Calculated properties

Rh₄ZrHf₂Mg (space group R-3m)
functional: r2SCAN
E_above_hull: 50 meV per atom
energy of cohesion: 6.10 eV per atom
DOS at EF: 0.76 per eV per atom
bare linear specific-heat coefficient γb: 14.32 mJ/(mol K²)
theoretical density: 10.9 g/cc
heat of formation with spin-orbit effects included: -0.870 eV per atom

Al₈Cr₄Pr (space group I4/mmm)
functional: r2SCAN
E_above_hull: 7 meV per atom
DOS at EF: 0.27 per eV per atom
bare linear specific-heat coefficient γb: 8.3 mJ/(mol K²)
theoretical density: 4.33 g/cc
non-4f contribution to the total magnetic moment: 0.00 μB per formula unit

molybdenum diboride (MoB2) (space group Pmmn)
functional: PBEsol
softest optical mode frequency at q = 0 (negative if unstable): 231.5 cm^-1
mean linear expansion coefficient α at 300 K: 4.060 ppm/K
Grüneisen parameter at 300 K: 1.273
constant-pressure heat capacity at 300 K: 48.33 J/(mol K)
third-law entropy at 298.15 K: 35.67 J/(mol K)
lab value: MoB2 (AlB2 type, P6/mmm): linear thermal expansion coefficient = 7.7 10⁻⁶/K

α-quartz BeF2 (space group P3121)
functional: r2SCAN
phonon entropy at 50 K: 4.5 J/(mol K)
phonon entropy at 100 K: 14.1 J/(mol K)
phonon entropy at 200 K: 33.9 J/(mol K)
phonon entropy at 298 K: 51.6 J/(mol K)
phonon entropy at 600 K: 92.4 J/(mol K)
phonon entropy at 1000 K: 127.5 J/(mol K)
lab value: standard entropy = 53.34 J/(mol K) (298.15 K, adiabatic calorimetry)

Os₄Y₅Si₁₄ (space group P2₁/c)
functional: r2SCAN
E_above_hull: 0.0 meV per atom
energy of cohesion: 5.82 eV per atom
DOS at EF: 0.32 per eV per atom
bare linear specific-heat coefficient γb: 17.5 mJ/(mol K²)
theoretical density: 6.57 g/cc
heat of formation with spin-orbit effects included: -0.667 eV per atom

In₇Ag₅Sr (space group Imm2)
functional: r2SCAN
E_above_hull: 10 meV per atom
energy of cohesion: 2.73 eV per atom
DOS at EF: 0.29 per eV per atom
bare linear specific-heat coefficient γb: 9.1 mJ/(mol K²)
theoretical density: 8.22 g/cc

CuPd₆Sb (space group C2/m)
functional: r2SCAN
E_above_hull: 18 meV per atom
energy of cohesion: 4.13 eV per atom
DOS at EF: 0.41 per eV per atom
bare linear specific-heat coefficient γb: 7.68 mJ/(mol K²)
theoretical density: 11.28 g/cc
heat of formation with spin-orbit effects included: -0.244 eV per atom

CoMo₆ (space group R-3m), P = 1.5 GPa
functional: PBEsol+DMFT
Sommerfeld coefficient: 58.065 mJ/(mol K²)